Cs2AgBiBr6 (Fm-3m), at 3 GPa
functional: GGA-PBEsol
frequency of the lowest Γ-point optical mode (negative values denote imaginary frequencies): -28.02 cm⁻¹

hexagonal diamond elemental silicon, under +2.25% shear between [11̄00] and [112̄0]
functional: GFN1-xTB (tight binding)
frequency of the lowest Γ-point optical mode (negative values denote imaginary frequencies): 90.14 cm⁻¹

ScPd₃ (Pm3̄m, #221), fixed TiPd₃ cell
functional: GGA-PBEsol
frequency of the lowest Γ-point optical mode (negative values denote imaginary frequencies): 158.7 cm⁻¹

wurtzite aluminium arsenide, under +3% shear between [0001] and [112̄0]
functional: LDA
frequency of the lowest Γ-point optical mode (negative values denote imaginary frequencies): 67.70 cm⁻¹
average high-frequency dielectric constant: 9.504
experiment: unstrained AlAs (zinc-blende, F-43m): electronic permittivity 8.2

Ti2CuAl (P4/mmm)
functional: r²SCAN
frequency of the lowest Γ-point optical mode (negative values denote imaginary frequencies): 157.8 cm⁻¹
basal-plane ρe-ph at 300 K: 29.37 μΩ cm
phonon-limited resistivity along the c axis at 300 K: 48.36 μΩ cm
total EPC strength λ: 0.392
conduction-electron mean free path at 300 K: 4.600 nm

Ta₂Nb₃ (R3̄m, #166)
functional: PET-OMat-S (machine-learned potential)
frequency of the lowest Γ-point optical mode (negative values denote imaginary frequencies): 99.30 cm⁻¹

NiPd (I41/amd)
functional: PET-OMat-S (machine-learned potential)
frequency of the lowest Γ-point optical mode (negative values denote imaginary frequencies): 146.4 cm⁻¹

Hf3ZrN4 (Pm-3m)
functional: PET-OMat-S (machine-learned potential)
frequency of the lowest Γ-point optical mode (negative values denote imaginary frequencies): 140.2 cm⁻¹

scheelite-type NaO4I (I41/a)
functional: GGA-PBE
frequency of the lowest Γ-point optical mode (negative values denote imaginary frequencies): 83.43 cm⁻¹
average high-frequency dielectric constant: 3.115
n_avg (long-wavelength limit, mean over directions): 1.765
experiment: refractive index 1.743 (powder, at 589 nm, along c, grain immersion in white light)

LaN₂ (Fm3̄m, #225)
functional: LDA
frequency of the lowest Γ-point optical mode (negative values denote imaginary frequencies): 235.2 cm⁻¹

ZnSiN₂ (zinc silicon nitride) (P3m1, #156)
functional: GGA-PBEsol
frequency of the lowest Γ-point optical mode (negative values denote imaginary frequencies): 162.7 cm⁻¹

tetragonal barium metatitanate (P4mm, #99), +2% (110) biaxial strain
functional: rigid-ion Morse (force field)
remark: doubtful
frequency of the lowest Γ-point optical mode (negative values denote imaginary frequencies): 174.1 cm⁻¹